DFT results

r2SCAN predicts that tetragonal Zr2PdH2 (I4/mmm, #139) has an energy above the hull (EAH) of 61 meV/atom, an E_coh of 4.62 eV atom⁻¹, an electronic DOS g(E_F) of 0.68 per eV per atom, a γ_band of 7.95 mJ/(mol K²) and a theoretical density of 7.48 g/cm3.

PBEsol+DMFT predicts that Ti2TaGe2Si4 (C222) has a linear specific heat coefficient γ of 7.029 mJ/(mol K²).

r2SCAN predicts that rhombohedral GaAl4 (R-3m, #166) has an energy above the hull (EAH) of 36 meV/atom, an E_coh of 3.41 eV atom⁻¹, an electronic DOS g(E_F) of 0.40 per eV per atom, a γ_band of 4.75 mJ/(mol K²) and a theoretical density of 3.65 g/cm3.

r2SCAN+U predicts that monoclinic Sr2Mn(BO3)2 (C2/m, #12) has a molar heat capacity at constant volume at 50 K of 33 J/(mol K), a molar heat capacity at constant volume at 100 K of 94 J/(mol K), a molar heat capacity at constant volume at 200 K of 157 J/(mol K), a molar heat capacity at constant volume at 298 K of 190 J/(mol K), a molar heat capacity at constant volume at 600 K of 240 J/(mol K) and a molar heat capacity at constant volume at 1000 K of 260 J/(mol K).

PBEsol+DMFT gives the (110) surface of Co2CuAl3 (P4/mmm) (4.0 Å film) a linear specific heat coefficient γ of 28.404 mJ/(mol K²).

PBEsol+DMFT gives the (100) surface of CoSi (Pnma) (7.9 Å film) a linear specific heat coefficient γ of 11.648 mJ/(mol K²).

r2SCAN predicts that tetragonal TiPt6In (P4/mmm, #123) has an energy above the hull (EAH) of 0.0 meV/atom, an E_coh of 5.87 eV atom⁻¹, an electronic DOS g(E_F) of 0.53 per eV per atom, a γ_band of 9.92 mJ/(mol K²), a theoretical density of 17.74 g/cm3 and a formation energy E_f calculated with spin–orbit coupling (SOC) of -0.695 eV atom⁻¹.

r2SCAN gives monoclinic SrPd2Al8 (C2/m, #12) an energy above the hull (EAH) of 0.0 meV/atom, an E_coh of 4.02 eV atom⁻¹, an electronic DOS g(E_F) of 0.26 per eV per atom, a γ_band of 6.7 mJ/(mol K²) and a theoretical density of 4.31 g/cm3.

r2SCAN predicts that tetragonal Ag2Sn2Bi (P4/mbm, #127) has an energy above the hull (EAH) of 199 meV/atom, an E_coh of 2.71 eV atom⁻¹, an electronic DOS g(E_F) of 0.47 per eV per atom, a γ_band of 5.50 mJ/(mol K²), a theoretical density of 9.16 g/cm3 and a formation energy E_f calculated with spin–orbit coupling (SOC) of 0.206 eV atom⁻¹.

PBEsol+DMFT gives rhombohedral CoNiAl6 (R3m, #160) a linear specific heat coefficient γ of 25.272 mJ/(mol K²).

r2SCAN gives orthorhombic Nb3Mn4B7 (Cmcm, #63) an energy above the hull (EAH) of 72 meV/atom, an E_coh of 5.96 eV atom⁻¹, an electronic DOS g(E_F) of 0.37 per eV per atom, a γ_band of 12.3 mJ/(mol K²) and a theoretical density of 7.08 g/cm3.

r2SCAN predicts that monoclinic Pd8Al2B (C2/m, #12) has an energy above the hull (EAH) of 86 meV/atom, an E_coh of 4.68 eV atom⁻¹, an electronic DOS g(E_F) of 0.36 per eV per atom, a γ_band of 9.3 mJ/(mol K²) and a theoretical density of 9.84 g/cm3.

r2SCAN+rVV10 predicts that tetragonal In4As3S (I-42m, #121) has an energy above the hull (EAH) of 112 meV/atom, an E_coh of 3.19 eV atom⁻¹, an electronic DOS g(E_F) of 0.25 per eV per atom, a γ_band of 4.72 mJ/(mol K²) and a theoretical density of 5.19 g/cm3.

r2SCAN predicts that InP (P42/mnm) has a lowest q = 0 optical phonon frequency ν_opt (minus sign if imaginary) of 18.00 1/cm, an average linear CTE at room temperature of 4.344 10⁻⁶/K, an overall Grueneisen parameter (T = 300 K) of 0.585, a C_p(300 K) of 45.38 J/(mol K) and a S_298.15 of 64.58 J/(mol K). As measured, InP (F-43m) has a linear thermal expansion coefficient of 4.6 10⁻⁶/K (300 K), a Grüneisen parameter of 0.6 (high-temperature value, thermal expansion) and a standard entropy of 59.8 J/(mol K) (298.15 K, evaluated compilation). As measured, InP (zincblende, F-43m) has a heat capacity of 47 J/(mol K).

PBEsol+DMFT gives Pt4CoAl5 (P4/mmm) (+3% shear strain between [001] and [100]) a linear specific heat coefficient γ of 13.43 mJ/(mol K²).

r2SCAN gives MgCoNiGa (F-43m) an energy above the hull (EAH) of 94 meV/atom, an E_coh of 3.68 eV atom⁻¹, an electronic DOS g(E_F) of 0.29 per eV per atom, a γ_band of 2.76 mJ/(mol K²) and a theoretical density of 6.98 g/cm3.